| Formula | Symmetry | System | Theory | Remark | Result | experiment |
|---|---|---|---|---|---|---|
| FeNaO5P | P-1 | - | r2SCAN+U | - | mean atomic volume 12.0 Å^3/atom | - |
| SeZn | - | ε_biax = -2.4% in the (001) plane | rSCAN | - | elastic strain energy 7.715 meV per atom; mean in-plane stress σ_∥ (positive = tensile) -2.166 GPa | - |
| LiGa | Fd-3m | -3% biaxial strain in the (001) plane | DFT-r2SCAN | doubtful | density of states N(E) averaged over approximately E_F ± 0.2 eV 0.088 states/eV per atom | - |
| Ba2OSe | P4/mmm | - | DFT-PBEsol | doubtful | directionally averaged hole effective mass (harmonic mean) 1.148 m0 | - |
| (111)-oriented Au surface | - | t_film = 9.6 Å | DFT-r2SCAN | doubtful: it includes the strain energy of another functional's geometry | surface energy per unit area 0.92 J m-2 | Au (Fm-3m): mean surface energy = 1.39 J/m² (polycrystal) |
| NNbO2Sr | I4cm | - | DFT-r2SCAN | without LO-TO splitting | highest optical phonon frequency at Γ 924 1/cm | - |
| zinc-blende CdTe | F-43m | +0.5% biaxial strain in the (001) plane | SCAN | - | mean atomic volume 34.6 Å^3/atom | unstrained CdTe (F-43m): volume = 34.01 Å³/atom (diffraction) |
| CdGeN2 | R-3m | - | PET-OMAD-S (machine-learned potential) | - | shear modulus (VRH average) 72.72 GPa; Hill Young's modulus E_H 192.7 GPa; C11 341.0 GPa; C12 120.7 GPa; C13 96.59 GPa; C33 338.3 GPa | - |